Task: estimate the r2SCAN+U result for AlVSbO6 (P42nm).
Answer: volume per atom 10.1 Å³/atom

Q: What does PET-OMat-S (machine-learned potential) give for FePt5 (Cmmm)?
A: The volume per atom is 15.1 Å³/atom.

Task: estimate the r²SCAN result for Zr2PdPtCu2In2 (P-4m2) (superlattice, 1/1 stacking).
Answer: volume per atom 17.3 Å³/atom

Q: What does HSEsol give for CsCuZnTiS4 (P2)?
A: The volume per atom is 27.8 Å³/atom.

Q: What does r2SCAN+rVV10 give for BaGdAgPo3 (Cmcm)?
A: The volume per atom is 34.4 Å³/atom.

Q: What does r²SCAN give for Eu3Ni6Si2 (Im-3m)?
A: The volume per atom is 15.7 Å³/atom.

Q: What does HSE give for Li2Nb4O11 (R3c)?
A: The volume per atom is 11.9 Å³/atom.

Q: What does GGA-PBEsol give for ZrNi2Cu (I4/mmm)?
A: The volume per atom is 13.1 Å³/atom.

In experiments on Ca3WO6 (P21/c), the volume is 12.91 Å³/atom (diffraction).
Q: What does r2SCAN+rVV10 give for Ca3WO6 (R-3)?
A: The volume per atom is 13.7 Å³/atom.

Task: estimate the HSE06+D3(BJ) result for GeSeTe (Immm).
Answer: volume per atom 28.3 Å³/atom

Task: estimate the r²SCAN result for LiVTe2 (P63/mmc) (ε_biax = +1% in the (0001) plane).
Answer: volume per atom 22.0 Å³/atom

Task: estimate the rev-vdW-DF2 result for Zr2Pt3SSe9 (Cm).
Answer: volume per atom 22.4 Å³/atom

Task: estimate the MACE-MPA-0 (machine-learned potential) result for CsSbN2 (Fd-3m) (pressure: 4 GPa).
Answer: volume per atom 21.8 Å³/atom

Task: estimate the r2SCAN+rVV10 result for PdMn3B2 (Fmm2).
Answer: volume per atom 10.7 Å³/atom

Task: estimate the r²SCAN result for Sr2InAlO5 (Pbcn).
Answer: volume per atom 14.6 Å³/atom

In the lab, unstrained SnTe (Fm-3m) shows a volume of 31.45 Å³/atom (diffraction).
Q: What does LDA give for rock salt SnTe (Fm-3m) (ε_biax = +2% in the (111) plane)?
A: The volume per atom is 31.1 Å³/atom.

Q: What does PET-OMat-S (machine-learned potential) give for Ti3SnC (Pm-3m)?
A: The volume per atom is 15.3 Å³/atom.

Q: What does PET-OMat-S (machine-learned potential) give for Cu2GaPSe4 (I-42m)?
A: The volume per atom is 23.2 Å³/atom.

Q: What does r²SCAN give for BaTh2NpN5 (Immm)?
A: The volume per atom is 17.6 Å³/atom.

Task: estimate the r²SCAN result for NiPd2 (C2/m) (pressure: 16 GPa).
Answer: volume per atom 12.7 Å³/atom

Task: estimate the r²SCAN result for Ba6In2O (Fm-3m).
Answer: volume per atom 39.4 Å³/atom

Task: estimate the r²SCAN result for Ta6CrOsRu4 (Immm) (pressure: 6 GPa).
Answer: volume per atom 15.2 Å³/atom

Q: What does r2SCAN+U give for Cs2KU2O7 (Cmcm)?
A: The volume per atom is 18.7 Å³/atom.

Task: estimate the r²SCAN result for Sc11Ag4Al9 (Cmmm).
Answer: volume per atom 19.4 Å³/atom